First-principles data

ordered In₀.₇₅Al₀.₂₅As₀.₅Sb₀.₅ [P3m1], pressurized to 4 GPa | GAM | lowest optical phonon at the zone centre (negative if imaginary): 24.78 cm⁻¹
NbOsAs [F4̄3m] | MACE-MPA-0 (machine-learned potential) | lowest optical phonon at the zone centre (negative if imaginary): 151.5 cm⁻¹
Ir₂AgZn₃ [Cmmm] | HSE06 | lowest optical phonon at the zone centre (negative if imaginary): 62.77 cm⁻¹
RuLiZn₂ [Fm3̄m] | PBEsol | lowest optical phonon at the zone centre (negative if imaginary): 179.8 cm⁻¹ | electron-phonon coupling constant λ: 0.236 | electrons' mean free path at 300 K: 10.89 nm
RhCu2In [I-4m2] | MACE-MPA-0 (machine-learned potential) | lowest optical phonon at the zone centre (negative if imaginary): 117.0 cm⁻¹
CaZrN2 [P4/nmm] | r²SCAN | lowest optical phonon at the zone centre (negative if imaginary): -50.82 cm⁻¹ | mean electronic relative permittivity: 6.267 | long-wavelength refractive index (mean over directions): 2.503
ilmenite-type zinc metastannate [R3̄], uniaxial strain ε = +2.4% along [0001] | r²SCAN | lowest optical phonon at the zone centre (negative if imaginary): 111.8 cm⁻¹
rhombohedral boron nitride, uniaxial strain ε = +1% along [112̄0] | rev-vdW-DF2 | lowest optical phonon at the zone centre (negative if imaginary): 742.5 cm⁻¹ | mean lattice thermal conductivity at 300 K: 292.9 W/(m K) | lattice thermal conductivity across the c axis at 300 K: 435.0 W/(m K) | mean lattice thermal conductivity at 300 K with a single isotope of each element: 342.8 W/(m K) [expt.: unstrained BN (P63/mmc): thermal conductivity 390 W/(m K) (polycrystal, in the basal plane, 295 K, steady state); unstrained BN (phase not stated): thermal conductivity 60 W/(m K) (ceramic, 298 to 373 K)]
alpha-tungsten hexachloride | HSE06+D3 | lowest optical phonon at the zone centre (negative if imaginary): 51.16 cm⁻¹
ordered CaSe₀.₂₅Te₀.₇₅ [Cmmm] | PBEsol | lowest optical phonon at the zone centre (negative if imaginary): 58.73 cm⁻¹ | mean electronic relative permittivity: 6.669 | long-wavelength refractive index (mean over directions): 2.582
Mg3CdO4 [Pmmm] | r²SCAN | lowest optical phonon at the zone centre (negative if imaginary): 123.5 cm⁻¹ | mean electronic relative permittivity: 3.572 | long-wavelength refractive index (mean over directions): 1.890
MnS₂ (manganese disulfide) [R3̄m] | rVV10 | lowest optical phonon at the zone centre (negative if imaginary): 239.8 cm⁻¹